Pt₄Mg₃In₅ [#215] by HISS => V/N 21.2 Å3/atom
Cs2CdZnCl6 [Fm-3m] by r2SCAN+rVV10 => V/N 26.4 Å3/atom
Ca₂Rh₂Fe₂AsP₃ [#5] by SevenNet-l3i5 (machine-learned potential) => V/N 15.5 Å3/atom
Bi₂Cu₂Se₅ [#164] by r2SCAN+rVV10 => V/N 25.4 Å3/atom
GaAl₃BSb₅ [#160] by PET-MAD-S 1.6 (machine-learned potential) => V/N 27.1 Å3/atom
ScIr₂Ga₂ [#127] by r²SCAN => V/N 15.4 Å3/atom
CrCo₅Al₄ [#123] by r²SCAN => V/N 11.4 Å3/atom
C₂H₇MnO₈P [#14] by r2SCAN+U+rVV10 => V/N 8.7 Å3/atom; vs experiment: volume = 8.90 Å³/atom (130 K, diffraction)
FePd6Sb [P4/mmm] by PET-OMat-S (machine-learned potential) => V/N 15.7 Å3/atom
CaTaN2 [R-3m] by HISS => V/N 11.8 Å3/atom
SrPdNiAl₅ [#44] by PET-OMat-S (machine-learned potential) => V/N 18.4 Å3/atom
ScZrRu₂ [#123] by OFR2 => V/N 16.6 Å3/atom
TiAu₄ [#12] by HSE => V/N 17.1 Å3/atom
SrCu₂O₂ [#141] by GGA-PBEsol => V/N 14.4 Å3/atom
BaSi₂ [#191], under biaxial strain of -2% in the (11-20) plane by M06-SX => V/N 24.3 Å3/atom; vs experiment: unstrained BaSi2 (P6/mmm): volume = 26.87 Å³/atom (diffraction)
Ca₃Al₂Si₃O₁₂ [#230] by r²SCAN => V/N 10.4 Å3/atom; vs experiment: volume = 10.39 Å³/atom (293 K, diffraction)
Mg₅P₂Te₂ [#11] by r2SCAN+rVV10 => V/N 25.0 Å3/atom
Pd2HfIn [Fm-3m] by optB88-vdW => V/N 17.8 Å3/atom
CsKThF₆ [#163] by r²SCAN => V/N 25.2 Å3/atom
VNiSi [Pnma], -1% biaxial strain in the (010) plane by r²SCAN => V/N 11.9 Å3/atom
TiAlSi [#63] by r²SCAN => V/N 14.9 Å3/atom
Au₃SnBiSb [#63] by r²SCAN => V/N 24.0 Å3/atom
La₂NpZrN₄ [#10] by r²SCAN => V/N 15.5 Å3/atom
Rh₂In₃ [#164] by HSE => V/N 19.1 Å3/atom
Co₂B₆O₉ClF₂(NO₃) [#143] by r2SCAN+U+rVV10 => V/N 10.4 Å3/atom
Pt₅In [#189], under biaxial strain of -1.6% in the (0001) plane by HSE => V/N 15.6 Å3/atom
NaSnS₂ [#166] by r²SCAN => V/N 22.0 Å3/atom
SnO2 [I-43m] by r2SCAN+rVV10 => V/N 27.7 Å3/atom; vs experiment: SnO2 (P42/mnm): volume = 11.91 Å³/atom (diffraction)
MgPb₂S₃ [#71] by HSE => V/N 23.6 Å3/atom
Nb5MoCo4 [P4/mmm], -0.5% biaxial strain in the (001) plane by GGA-PBEsol => V/N 14.2 Å3/atom
MnO [#166] by HSE => V/N 10.9 Å3/atom; vs experiment: MnO (Fm-3m): volume = 10.99 Å³/atom (diffraction)
Tl₂Sn₃I₈ [#12] by r2SCAN+rVV10 => V/N 43.9 Å3/atom